First-principles data

Formula; Space group; Case; Theory; Remark; Result; measured
antifluorite dimagnesium germanide; -; -; r²SCAN; -; electron effective mass 0.27 electron masses; electron mass = 0.18 m_e
Rb3MoF6; P21/c; -; r2SCAN+U; -; volume 19.6 Å³ per atom; -
monoclinic Cu2HgSiTeS3; Cm; -; r²SCAN; -; "rms displacement along one axis at 298 K (Cu) 0.140 Å; rms displacement along one axis at 298 K (Hg) 0.166 Å; rms displacement along one axis at 298 K (Te) 0.108 Å; rms displacement along one axis at 298 K (S) 0.110 Å"; -
monoclinic NaSrTaS4; P21/m; -; r2SCAN+rVV10; -; "electron density of states mass 1.4 m_e; effective density of conduction states at 300 K 4.3e+19 per cm³; distance to the next conduction band 0.26 eV; hole mass 1.6 m_e; hole density of states mass 3.0 m_e; effective density of valence states at 300 K 1.3e+20 per cm³"; -
Ca10Sb4O3; I4/mmm; -; r²SCAN; -; resistivity times mean free path along worst axis 273 ×10⁻¹⁶ Ω m²; -
hexagonal pentaniobium trisilicide; P63/mcm; (10-11) slab, terminated by Si over Nb; r²SCAN; -; work function 3.90 eV; -
monoclinic indium gallium zinc oxide; P2/m; substitutional Sn impurity at the Ga site complexed with a substitutional Al impurity at the Zn site (Sn_Ga–Al_Zn), ordered alloy phase; PBE0; -; binding energy (positive if they attract) (Al_Zn(+1) + Sn_Ga(+1) → Al_Zn–Sn_Ga(+2)) -0.34 eV; -
trigonal BaZnSnF6; P3; -; r²SCAN; -; "mean Bader basin volume (Ba) 22.9 Å³; mean Bader basin volume (Zn) 9.1 Å³; mean Bader basin volume (Sn) 20.2 Å³; mean Bader basin volume (F) 13.8 Å³"; -
monoclinic strontium metaniobate; P21/c; absolute temperature 300 K; r²SCAN; -; "lattice thermal conductivity 4.1 W/(m K); isotopically pure lattice thermal conductivity 4.1 W/(m K); lattice thermal conductivity in 100 nm grains 3.2 W/(m K); lattice thermal diffusivity 1.7 mm²/s; isochoric heat capacity 2.40 MJ/(m³ K); heat capacity weighted anharmonic linewidth percent of frequency 2.2"; -
rhombohedral Ba2BiI; R-3m; -; HSE; -; magnetic moment 0.00 μB per atom; -
hexagonal TaWGaC; P63mc; -; r²SCAN; -; "shear modulus 107 GPa; Young's modulus 276 GPa"; -
rhombohedral Si2O3Cl2; R-3; -; r2SCAN+rVV10; -; volume 19.2 Å³ per atom; volume = 20.34 Å³/atom (291 K, diffraction)
tetragonal CZGeSe; I-4; -; HSE06 + SOC; -; "undoped conductivity over relaxation time (a, 600 K) 0.00021 ×10¹⁸ per Ω m s; undoped conductivity over relaxation time (a, 900 K) 0.011 ×10¹⁸ per Ω m s; undoped conductivity over relaxation time (c, 600 K) 0.00021 ×10¹⁸ per Ω m s; undoped conductivity over relaxation time (c, 900 K) 0.010 ×10¹⁸ per Ω m s"; -
PdAl2; Pnma; -; r²SCAN; -; "elastic constant (C44) 72.2 GPa; elastic constant (C55) 48.8 GPa; elastic constant (C66) 57.5 GPa"; -
trigonal AuNiPd2; P3m1; -; DFT-LDA; -; "density of states within about 0.2 eV of the Fermi level 1.496 states/eV per atom; mean Fermi velocity 2.236 10⁵ m/s; spin polarisation near the Fermi level -60.31 %; largest spin moment on one atom 0.735 μB"; -
tetragonal SrRu2BGe2; P4/mmm; -; AM05; -; formation energy -0.43 eV per atom; -
tetragonal Pd2TiGe; I4/mmm; -; r²SCAN; -; "absorption of a small sphere in water (400 to 700 nm) 11 μm²/μm³; absorption of a small sphere in water (700 to 1350 nm) 3.8 μm²/μm³"; -
Amm2 BaTiO3(010) on P61 In2Se3(10-10); -; -; r2SCAN+rVV10; -; "work of separation 0.670 J/m²; shortest distance across 2.10 Å; interface dipole -1.33 eV"; -
In3CrF6; R-3; -; r2SCAN+U; the magnetic order is undecided; magnetic moment 0.30 μB per atom; -
KNaZn2As2; P-3m1; -; r²SCAN; -; formation energy -0.58 eV per atom; -
rhombohedral La4BiPdSe3; R3m; -; r2SCAN+rVV10; -; "shear modulus 28 GPa; Young's modulus 75 GPa"; -
hexagonal BiTa7O19; P-6c2; -; r²SCAN; -; "highest phonon frequency 992 cm-1; mean phonon frequency 369 cm-1; Debye temperature of the mean phonon frequency 708 K; widest phonon gap 24 cm-1; zero point energy 68.7 meV/atom; isochoric specific heat at 298 K 0.285 J/(g K)"; -
tetragonal Sr2PdCu3Ga4; P-4m2; -; r²SCAN; -; "width of hyperbolic range 0.00 eV; mean interband ε2 from 800 to 2500 nm 40"; -
monoclinic Sr2BiRuO6; P21/c; -; r²SCAN; -; magnetic moment 0.00 μB per atom; -